According to HSE, a random solid solution of AlSb1−xPx (x = 0.255) in F-43m has a calculated band gap with spin-orbit coupling of 1.49 eV and a calculated gap bowing of 1.46 eV.
At the r²SCAN level, Ni3Pt7Cu2 in Fmmm shows a calculated band gap with spin-orbit coupling of 0.00 eV.
At the HSE level, EuAl2S4 in Fddd shows a calculated band gap with spin-orbit coupling of 2.66 eV.
At the r²SCAN level, Sc4GeTe2Se in P2/m shows a calculated band gap with spin-orbit coupling of 0.00 eV.
According to r2SCAN+rVV10, Ge5As2Te8 in P-3m1 has a calculated band gap with spin-orbit coupling of 0.00 eV.
According to derived from HSE06 and from r2SCAN's bands fitted to HSE06's (with spin-orbit coupling), HgZnGa4O8 in F-43m (temperature: 300, bands: hse06, carriers: electrons, doping: 19) has a calculated band gap with spin-orbit coupling of 2.84 eV.
According to HSE, BaIrGeBi in P4/nmm has a calculated band gap with spin-orbit coupling of 0.00 eV.
According to HSE, a random solid solution of ZnSnxGe1−xP2 (x = 0.625) in I-42d has a calculated band gap with spin-orbit coupling of 1.74 eV.
At the HSE level, HgIn4Te3 in P2/c shows a calculated band gap with spin-orbit coupling of 0.00 eV.
At the r²SCAN level, Hf3RuAl3Si2 in P-62m shows a calculated band gap with spin-orbit coupling of 0.00 eV.
At the r2SCAN+rVV10 level, Ta3S2 in I4/mmm shows a calculated band gap with spin-orbit coupling of 0.00 eV.
At the r²SCAN level, Ta3VSe6 in P6322 shows a calculated band gap with spin-orbit coupling of 0.00 eV.
According to r2SCAN+rVV10, TlReCl6 in R-3 has a calculated band gap with spin-orbit coupling of 0.00 eV.
According to r²SCAN, V3Te in Pm-3n has a calculated band gap with spin-orbit coupling of 0.00 eV.
At the r2SCAN's bands with HSE06's correction to the gap (with spin-orbit coupling) level, KBaYWO6 in F-43m (temperature: 900, carriers: electrons, doping: 19) shows a calculated band gap with spin-orbit coupling of 3.92 eV.
At the HSE level, InTe in P63/mmc shows a calculated band gap with spin-orbit coupling of 0.00 eV. Measurements on InTe (I4/mcm) find a band gap of 0.22 eV (polycrystal, optical absorption).
According to r2SCAN+rVV10, Rb3Sn4Cl12 in Im-3 has a calculated band gap with spin-orbit coupling of 0.00 eV.
At the r²SCAN level, BiCoSe in Pmn21 shows a calculated band gap with spin-orbit coupling of 0.00 eV.
According to r²SCAN, PtRh2S4 in Fd-3m has a calculated band gap with spin-orbit coupling of 0.00 eV.
According to r²SCAN, VNiIr2 in R-3m has a calculated band gap with spin-orbit coupling of 0.00 eV.
At the r²SCAN level, IrPdAs in P4/nmm shows a calculated band gap with spin-orbit coupling of 0.00 eV.
At the r²SCAN level, Y4Ni3Pt in Pm shows a calculated band gap with spin-orbit coupling of 0.00 eV.
According to r²SCAN, HfTaNb14 in Cmmm has a calculated band gap with spin-orbit coupling of 0.00 eV.
According to r²SCAN, W2Co5Rh in Amm2 has a calculated band gap with spin-orbit coupling of 0.00 eV.